orthorhombic PrMnO3: theory against experiment

### Volume
| source | value | notes |
|---|---|---|
| r2SCAN+U | 12.21 Å³/atom | calculated |
| r2SCAN | 11.9 Å³/atom | calculated |
| experiment | 12.15 Å³/atom | diffraction |
| experiment | 12.01 Å³/atom | diffraction |

### Curie-Weiss temperature
| source | value | notes |
|---|---|---|
| r2SCAN+U fit to orders | 615 K | calculated |
| experiment | 5 K | antiferromagnetic sample with about 4% Mn4+ |

### Curie temperature
| source | value | notes |
|---|---|---|
| r2SCAN+U fit to orders, Monte Carlo | 424 K | calculated |
| experiment | 80 K | perovskite, off-stoichiometric, about 23% of Mn as Mn4+ |